Compound  Symmetry  Case  Theory  Remark  Result  observed
In3Pd4  R-3, No. 148  -  Meep, on r2SCAN  -  wire-grid extinction ratio at 365 nm 20.0 dB; wire-grid transmittance at 365 nm 64 %  -
CuSmBaS3  Cmcm, No. 63  mobile electrons  r2SCAN + spin-orbit coupling  -  Seebeck coefficient at 600 K (doping 1e+18 per cm³) -530 μV/K; Seebeck coefficient at 600 K (doping 1e+19 per cm³) -334 μV/K; Seebeck coefficient at 600 K (doping 1e+20 per cm³) -152 μV/K; Seebeck coefficient at 600 K (doping 1e+21 per cm³) -42 μV/K  -
NbMgYBaO6  P1, No. 1  -  HSE06 hybrid DFT  -  calculated least direct gap 5.15 eV; calculated band gap with spin-orbit coupling 5.01 eV  -
Si2CN4  Aea2, No. 41  Ir incorporated on the Si sublattice, 25% Ir substitution  rev-vdW-DF2  -  net spin moment of the cell 0.963 μB; largest spin moment on one atom 0.463 μB  -
TaAlBa2O6  R-3m, No. 166  at a temperature of 300 K  r2SCAN meta-GGA  -  cubic forces at classical thermal displacements percent of harmonic 14; four phonon percent of heat carrying phonons scattering 5; tunnelling percent of conductivity 8  -
Y4Sb3O16As  C2, No. 5  -  r2SCAN meta-GGA  -  volume 12.4 Å³ per atom  -
Ru2ScB3  Cmcm, No. 63  -  r2SCAN meta-GGA  -  magnetisation 0.014 T; spin polarisation at Fermi level 45 %  -
C21H28Cl6O3  P1, No. 1  -  r2SCAN+rVV10  -  nearest neighbours (H–O) 0.97 Å; nearest neighbours (C–H) 1.08 Å; nearest neighbours (C–O) 1.35 Å; nearest neighbours (C–C) 1.38 Å; nearest neighbours (C–Cl) 1.77 Å  -
ordered YGa1.5Al1.5  R-3m, No. 166  -  r2SCAN meta-GGA  -  permittivity at 633 nm (ε1) -9.4; permittivity at 633 nm (ε2) 32  -
AlAsO4  P21/c, No. 14  neutral O vacancy  r2SCAN meta-GGA  -  change of the net moment by a vacancy 0.00 μB  -
PdSb2O6  P-31m, No. 162  -  r2SCAN meta-GGA  -  Curie Weiss temperature -127 K  -
Pd2Mn  I4/mmm, No. 139  -  r2SCAN meta-GGA  -  volume 14.8 Å³ per atom  -
Ca12Zn6Al  Im-3  -  r2SCAN meta-GGA  -  electrons per atom (filled shells, Zn 3d) 10; band centre from the Fermi level (filled shells, Zn 3d) -7.32 eV; electrons per atom (filled shells, Al 3p) 3.9; band centre from the Fermi level (filled shells, Al 3p) -0.90 eV  -
IrTaO4  P21212  -  r2SCANh  -  energy of formation -2.08 eV per atom  -
BiAgO2  P21/m, No. 11  -  r2SCAN+rVV10  -  volume 17.4 Å³ per atom  -
La2I2Br  C2/m, No. 12  -  r2SCAN+D4  -  volume 39.4 Å³ per atom  -
CoInB2O6  R-3, No. 148  -  r2SCAN+U  -  field gradient Vzz (O) -9.51 ×10²¹ V/m²; field gradient's asymmetry (O) 0.34; quadrupole coupling size (O) 5.89 MHz; highest NQR line (O) 1.73 MHz  -
hexagonal CdTe  -  ε_[0001] = -0.5%, uniaxial  HSE06 hybrid DFT  -  volume 35.3 Å³ per atom  unstrained CdTe (F-43m): volume = 34.01 Å³/atom (diffraction)
TbAsSe  Pnma, No. 62  -  r2SCAN meta-GGA  may be too low, without LO-TO splitting  highest phonon frequency 229 cm-1  -
InSbS3  Pnma, No. 62  antisite S on the In sublattice  r2SCAN+rVV10 with HSE06 band edges  -  transition level above valence band (+1/0) 1.40 eV; transition level below conduction band (+1/0) 0.74 eV; transition level above valence band (0/-1) 1.42 eV; transition level below conduction band (0/-1) 0.72 eV  -
Pt2VMoS8  P2, No. 3  -  DFT (PBEsol)  -  net moment 0.08 μB per atom  -
Ga4Ba7Sb9  Pmmn, No. 59  -  r2SCAN+rVV10  -  states at the Fermi level per eV per atom of its element (Ba 5d) 0.006; states at the Fermi level per eV per atom of its element (Ga 4s) 0.005; states at the Fermi level per eV per atom of its element (Ga 4p) 0.019; states at the Fermi level per eV per atom of its element (Sb 5s) 0.004; states at the Fermi level per eV per atom of its element (Sb 5p) 0.040  -
InCuPtNi  F-43m, No. 216  -  r2SCAN meta-GGA  -  unscreened plasma energy of free electrons 6.95 eV; lowest plasmon 13.12 eV; plasmonic quality −ε1/ε2 at 633 nm 0.35; sunlight absorbed by an opaque piece 34 %; daylight through a 10 nm film 29 %; mean interband ε2 from 800 to 2500 nm 14  -
BiPbS2F  P4/nmm, No. 129  -  HSE06 hybrid DFT  -  calculated least direct gap 1.47 eV  -